Simulation summary

Compound, Symmetry, System, Method, Remark, Result, expt.
TaCrMo2N4, No. 164, -, TM, -, calculated bandgap energy 0.00 eV, -
Sc3AsSe2, No. 12, -, r²SCAN, -, Sc 3d contribution to N(EF) in states per eV per Sc atom 0.87; As 4s contribution to N(EF) in states per eV per As atom 0.004; As 4p contribution to N(EF) in states per eV per As atom 0.051; Se 4p contribution to N(EF) in states per eV per Se atom 0.065, -
marcasite-type RuTe2, No. 58, -, r²SCAN, -, mass density 8.53 g/cc; energy relative to competing phases -398 meV/atom; cohesive energy per atom 4.01 eV atom⁻¹, "RuTe2 (pyrite, Pa-3): density 9.066 g/cm³"
K2RbAsCl6, No. 146, -, r²SCAN+rVV10, -, me* in the ab plane 2.4 m_e; electron effective mass along the c axis 1.8 m_e, -
IrFeTi2Sb2, No. 160, 121Sb Mössbauer spectroscopy, r²SCAN, -, average isomer shift relative to InSb 2.83 mm/s, -
BiRb2CsF6, No. 146, -1% biaxial strain in the (0001) plane, HSE, -, calculated Eg^dir 6.256 eV; energy difference ΔE with respect to the unstrained lattice 0.666 meV/atom; mean in-plane stress σ∥ (positive = tensile) -0.437 GPa, -
Pt2FeV, No. 123, -, r²SCAN, -, shear elastic modulus 120 GPa; elastic modulus 304 GPa, -
ordered Ta1.5Nb0.5Mo, No. 139, +1% biaxial strain in the (001) plane, SG4, -, atomic volume 16.9 Å³/atom, -
Ga8FeLu2, No. 123, -, r²SCAN with spin–orbit coupling, -, MCA constant -0.37 MJ/m³; MCA energy -0.43 meV per magnetic atom, -
MgSb2F12, No. 5, -, r²SCAN+rVV10, -, bulk modulus K 28 GPa, -
CsRbAgBi, Amm2, -, vdW-DF3-opt2, -, calculated bandgap energy 0.56 eV, -
BiY6As2S3, No. 12, -, r²SCAN, -, Re(ε) at 633 nm 4.1; imaginary permittivity ε″ at 633 nm 4.0, -
FeH3C4PO4, No. 9, -, r²SCAN+rVV10, -, formation energy relative to the convex hull 545 meV/atom; cohesive energy per atom 4.97 eV atom⁻¹; mass density 1.97 g/cc, -
Co3CrAs4, No. 6, -, r²SCAN, -, 4p orbital population per As atom (occupied states) 3.6; band center ε_4p − EF of occupied As states -4.28 eV, -
SnCo2Zr2, No. 127, -, r²SCAN, -, calculated bandgap energy 0.00 eV, -
ordered Sn0.25Ge0.75S, No. 6, "+2.4% biaxial strain in the (001) plane, other dimensions held", HSE, -, calculated Eg^dir 2.024 eV, "Sn0.25Ge0.75S (Pnma): smallest direct gap 1.43 eV (nanostructure, diffuse reflectance)"
"junction between Ge and Si0.5625Ge0.4375, (001) orientation, at the in-plane lattice constant of Si0.3125Ge0.6875", -, -, HSE06 with spin–orbit coupling, -, conduction band offset of Si0.5625Ge0.4375 with respect to Ge -0.341 eV; valence band offset of Ge with respect to Si0.5625Ge0.4375 0.479 eV; calculated band gap Eg of Ge 0.699 eV; calculated band gap Eg of Si0.5625Ge0.4375 0.837 eV, -
V2OF5, No. 5, -, r²SCAN+U, -, ΔHf -3.04 eV atom⁻¹, -
InCaSr2N3, No. 123, -, rSCAN, doubtful: it includes the strain energy of another functional's geometry, ΔHf -0.54 eV atom⁻¹, -
wurtzite ZnO, -, pair made of a substitutional copper impurity at the zinc site and a substitutional sodium impurity at the zinc site, HSE, shallow levels aren't counted, maximum stable defect charge q 0 e; lowest stable charge state q_min -1 e, -
Tl2HfI2Br4, C2/m, -, r²SCAN+rVV10 shifted to the HSE06 gap, -, refractive index n along [010] at λ = 589 nm 2.31; RI at 589 nm (vibration direction 8° from a) 2.31; refractive index at 589 nm for light polarized nearly perpendicular to the ab plane 2.33, -
Zn2EuSb2 (0001) surface, No. 164, -, r²SCAN+rVV10, -, E_surf 0.49 J/m², -
ordered Zr0.75Ti0.25S2, No. 166, -, r²SCAN+rVV10, -, Zr-projected ⟨ωph⟩ 151 cm⁻¹; Ti-projected ⟨ωph⟩ 189 cm⁻¹; S-projected ⟨ωph⟩ 249 cm⁻¹, -
NaF2, No. 71, -, r²SCAN, -, electron DOS effective mass 10 m_e; NC (300 K) 8e+20 cm^-3; hole effective mass 1.7 m_e; hole DOS mass mdh 14 m_e; VB effective density of states at room temperature 1.4e+21 cm^-3; energy offset ΔE to the next same-spin valence band 0.01 eV, -
natisite-type VLi2SiO5, -, -, r²SCAN+U, without LO-TO splitting, highest optical phonon frequency at Γ 1004 cm⁻¹, -
monoclinic HfO2, No. 14, pair made of a substitutional fluorine impurity at the oxygen site and an oxygen vacancy, HSE, shallow levels aren't counted, maximum stable defect charge q 3 e; lowest stable charge state q_min -2 e, -
PtPd8Mn2, No. 12, -, r²SCAN, -, magnetization M 0.00 Bohr magnetons per atom, -
clathrate-I Na4Si23 (110) surface, -, "outermost layer Si (out of NaSi), subsurface Si", r²SCAN, -, vacuum work function 4.05 eV, -
TiMo5, Cmmm, -, r²SCAN, -, L* 82; redness (a*) 0.00; b* 2; CIELAB chroma C* 2, -
MoLiRbO4, No. 9, -, r²SCAN, -, ΔHf -2.31 eV atom⁻¹, -
Ta2Se3(10-1)/InSb(100) interface, -, -, r²SCAN+rVV10, -, shortest interatomic distance across the interface 2.90 angstrom; interface dipole (ID) 0.14 eV, -
ReWTaSe6, No. 1, neutral selenium vacancy, HSE06+D3, -, net magnetic moment of the vacancy supercell relative to the pristine supercell 0.00 μB, -